{"compound": "ZrS₂ (zirconium(IV) sulfide)", "space_group": "R3̄m, No. 166", "method": "r2SCAN+rVV10", "bulk modulus [GPa]": 37, "expt.": "ZrS2 (P-3m1): bulk modulus 32.7 GPa (powder, synchrotron XRD without pressure medium)"}
{"compound": "Ga₃Na₄Ge₃O₁₂I", "space_group": "P4̄3n, No. 218", "method": "r2SCAN meta-GGA", "bulk modulus [GPa]": 58}
{"compound": "Y3ZrAs4", "space_group": "Cmmm", "method": "r2SCAN meta-GGA", "bulk modulus [GPa]": 92}
{"compound": "Sr2ScGaO5", "space_group": "Ima2", "method": "r2SCAN meta-GGA", "bulk modulus [GPa]": 123}
{"compound": "Yb4Bi2O", "space_group": "I4/mmm", "method": "SevenNet-l3i5 (machine-learned potential)", "bulk modulus [GPa]": 53}
{"compound": "TiLa₂N₃", "space_group": "Immm, No. 71", "method": "r2SCAN meta-GGA", "bulk modulus [GPa]": 148}
{"compound": "VLa₂LiO₆", "space_group": "P1̄, No. 2", "method": "r2SCAN meta-GGA", "bulk modulus [GPa]": 103}
{"compound": "GaCo₄Y₄", "space_group": "C2/m, No. 12", "method": "r2SCAN meta-GGA", "bulk modulus [GPa]": 79}
{"compound": "NaMoO2", "space_group": "I41/amd", "method": "r2SCAN+U", "bulk modulus [GPa]": 132}
{"compound": "Sn₃In₃La₂", "space_group": "Pmmm, No. 47", "method": "r2SCAN meta-GGA", "bulk modulus [GPa]": 57}
{"compound": "D0a Pt₃Nb", "method": "r2SCAN meta-GGA", "bulk modulus [GPa]": 271}
{"compound": "NbN", "space_group": "Fm-3m", "method": "rVV10", "bulk modulus [GPa]": 292, "expt.": "bulk modulus 292 GPa (single crystal, from measured single-crystal elastic constants)"}
{"compound": "PbCaSe₂", "space_group": "R3̄m, No. 166", "method": "r2SCAN+rVV10", "bulk modulus [GPa]": 54}
{"compound": "Pt₂Rh₅Cr", "space_group": "I4/mmm, No. 139", "method": "r2SCAN meta-GGA", "bulk modulus [GPa]": 253}
{"compound": "Ga₂Pt₅Fe", "space_group": "Cmmm, No. 65", "method": "r2SCAN meta-GGA", "bulk modulus [GPa]": 221}
{"compound": "Pt₂CoFe₃", "space_group": "P4/mmm, No. 123", "method": "MACE-MPA-0 (machine-learned potential)", "bulk modulus [GPa]": 202}
{"compound": "LaIrPtAl5", "space_group": "Imm2", "method": "r2SCAN meta-GGA", "bulk modulus [GPa]": 103}
{"compound": "Bi₄SnY₅", "space_group": "I4/m, No. 87", "method": "r2SCAN+rVV10", "bulk modulus [GPa]": 60}
{"compound": "GaZn₂Rh₄Fe", "space_group": "P4/mmm, No. 123", "method": "r2SCAN meta-GGA", "bulk modulus [GPa]": 208}
{"compound": "In₃LaS₆", "space_group": "P2₁/m, No. 11", "method": "r2SCAN meta-GGA", "bulk modulus [GPa]": 68}
{"compound": "TeAsBr", "space_group": "C2/m, No. 12", "method": "r2SCAN+D3(BJ)", "bulk modulus [GPa]": 25}
{"compound": "BiMgZnO₆As", "space_group": "P2₁/m, No. 11", "method": "r2SCAN meta-GGA", "bulk modulus [GPa]": 101}
{"compound": "Ta₂Hf₃Ge₃", "space_group": "P6₃/mcm, No. 193", "method": "GGA-PBEsol", "bulk modulus [GPa]": 164}
{"compound": "Au₂BaF₈", "space_group": "I4̄, No. 82", "method": "r2SCAN meta-GGA", "bulk modulus [GPa]": 24}